Calculated properties

Formula	Space group	Case	expt.	Method	Remark	Result
Cu3 Mn1 S5 Zn1	R3m	-	-	DFT (r2SCAN)	-	magnetic moment 0.0 μB per atom
Sr2TmWO6	C2/m	-	-	hybrid DFT (HSE06)	4f levels left out	computed band gap 1.2 eV
Ir1 Ru2 W1	Cmcm	-	-	DFT (LDA)	-	volume 14 Å³ per atom
Co1 Ga12 U4	Im-3m	-	-	DFT (r2SCAN)	-	mean phonon frequency (U) 109 cm-1; mean phonon frequency (Co) 183 cm-1; mean phonon frequency (Ga) 146 cm-1
ordered BaTa2Se1.5S2.5	Pm	-	-	r2SCAN+rVV10	-	shear modulus 38 GPa; Young's modulus 98 GPa
C16H28N2O16S2	P-1	-	-	r2SCAN+rVV10	-	energy above hull 126 meV/atom; cohesive energy 4.57 eV/atom; density 1.66 g/cm³
Nb3 S6 W1	P6_322	-	-	hybrid DFT (HSE06)	-	computed least direct gap 0.28 eV
Ag1 Sn1	Cmmm	-	-	DFT (r2SCAN)	-	density 7.857 g/cm³; mean distance to the nearest neighbour 2.927 Å; lattice constant a 5.801 Å; lattice constant b 10.05 Å; lattice constant c 4.929 Å; mean distance from the Sn site to its 6 nearest neighbours 2.953 Å
In1 Ni1 Pd4	C2/m	-	-	DFT (r2SCAN)	-	formation energy -0.3 eV per atom
TlTaSBr4	C2	-	-	r2SCAN+rVV10	-	nearest neighbours (Ta–S) 2.17 Å; nearest neighbours (Ta–Br) 2.53 Å; nearest neighbours (Tl–Br) 3.43 Å
Cu1 Zn8	I4/mmm	-	-	DFT (r2SCAN)	-	reflectance (450 nm) 86 %; reflectance (550 nm) 90 %; reflectance (633 nm) 91 %; reflectance (650 nm) 91 %
F13 Hf2 Rb5	C2/m	-	-	DFT (r2SCAN)	-	electron effective mass 0.60 electron masses
Nb2W3Mo6	C2/m	-	-	DFT (r2SCAN)	-	mean Bader charge (Nb) 0.54 e; mean Bader charge (W) -0.32 e; mean Bader charge (Mo) -0.02 e
(011) B3 H3 O7 Zn1 surface	P2_1/c	H (out of ZnH) termination above a half layer of H, O, Zn (out of ZnH) and BO2H	-	DFT (r2SCAN)	-	empty surface states below conduction bottom 0.62 eV; tensile surface stress averaged over directions -0.1 N/m
O1 Ti12 Zr6	R-3m	-	-	DFT (r2SCAN)	-	interband ε2 (3 eV) 17; interband ε2 (5 eV) 7.0
Cs1 Rb1 S3 Ti1	C2/m	-	-	r2SCAN+rVV10	-	electron mass (along b) 1.6 m_e; electron mass (at 14° from the normal to the ab plane) 41 m_e
CaMgSe2	P4/mmm	-1% biaxial strain in the (100) plane	-	MN15-L	-	computed smallest direct gap 2.629 eV
Sr4RhZn3	Pmm2	-	-	DFT (r2SCAN)	metallic, and in good metals electrons carry most of the heat	electronic thermal conductivity by Wiedemann Franz at 300 K 17 W/(m K); bulk over shear modulus 2.15; longitudinal sound speed 3.24 km/s; transverse sound speed 1.74 km/s; mean sound speed 1.94 km/s; Debye temperature 186 K; minimum lattice thermal conductivity 0.39 W/(m K)
F5 Fe1 Mn1	Cmme	-	-	r2SCAN+U	-	largest atomic moment 4.07 μB; magnetisation 0.00 T; lead of parallel spins over the best other order -79.7 meV per magnetic atom
Ca1 F6 Ni1	R-3	electrons as charge carriers	-	HSE06+SOC	The electrons are so heavy that they may hop rather than move in bands, which the calculation assumes	Seebeck coefficient at 900 K (doping 1e+18 per cm³) -891 μV/K; Seebeck coefficient at 900 K (doping 1e+19 per cm³) -692 μV/K; Seebeck coefficient at 900 K (doping 1e+20 per cm³) -494 μV/K; Seebeck coefficient at 900 K (doping 1e+21 per cm³) -294 μV/K
As1 S1 Y1	P4/nmm	-	-	hybrid DFT (HSE06)	-	computed band gap 0.0 eV
Ag1 Cu1 O4 S1	I-4	-	-	DFT (r2SCAN)	-	electron effective mass 0.56 electron masses
ilmenite-type TiSnO3	-	-	bulk modulus 23 GPa (synchrotron powder diffraction in a diamond anvil cell to 19 GPa)	r2SCAN+rVV10	-	bulk modulus 44 GPa
Cd2P3Cl	C2/c	electrons	-	r2SCAN+SOC	-	highest power factor over relaxation time (300 K) 5.1 ×10¹⁰ W/(m K² s); highest power factor over relaxation time (600 K) 14 ×10¹⁰ W/(m K² s); highest power factor over relaxation time (900 K) 23 ×10¹⁰ W/(m K² s)
Y2Ir4Ga3Sn	P-4m2	-	-	DFT (r2SCAN)	metallic, and in good metals electrons carry most of the heat	bulk over shear modulus 4.96; longitudinal sound speed 4.09 km/s; transverse sound speed 1.63 km/s; mean sound speed 1.85 km/s; Debye temperature 207 K; minimum lattice thermal conductivity 0.58 W/(m K)
B1 Mg8 Ni4	Fd-3m	-	-	DFT (r2SCAN)	-	elastic constant (C11) 135 GPa; elastic constant (C12) 43.1 GPa; elastic constant (C44) 35.8 GPa
Nb6MoRh	I4/mmm	-	-	DFT (r2SCAN)	-	states at the Fermi level per eV per atom of its element (Nb 4d) 0.54; states at the Fermi level per eV per atom of its element (Mo 4d) 0.56; states at the Fermi level per eV per atom of its element (Rh 4d) 0.45
Ag4 Ho3 Sn4	Immm	-	-	DFT (r2SCAN)	-	field gradient Vzz (Ag) -3.06 ×10²¹ V/m²; field gradient's asymmetry (Ag) 0.32
ordered Sn0.5Si0.5O2	P-42_1m	-	-	DFT (PBEsol)	doubtful	lattice thermal conductivity along the c axis at 300 K 17.76 W/(m K)
In1 Mg2 Pt1 Sr1	I4mm	-	-	DFT (r2SCAN)	-	mean Bader basin volume (Sr) 20.3 Å³; mean Bader basin volume (Mg) 8.4 Å³; mean Bader basin volume (Pt) 43.4 Å³; mean Bader basin volume (In) 43.2 Å³
La2 Na3 S6 U1	C2/m	-	-	DFT (r2SCAN)	-	energy above hull 5 meV/atom; cohesive energy 4.86 eV/atom; density 4.28 g/cm³; formation energy with spin-orbit coupling -1.994 eV/atom
Ca1 F2	-	B hopping between interstitial positions, fluorite-type, 1- charge state, unpaired electrons: 2	-	RPA+ on r2SCAN's orbitals	this method missed its lab check	migration barrier (in all three dimensions) 0.91 eV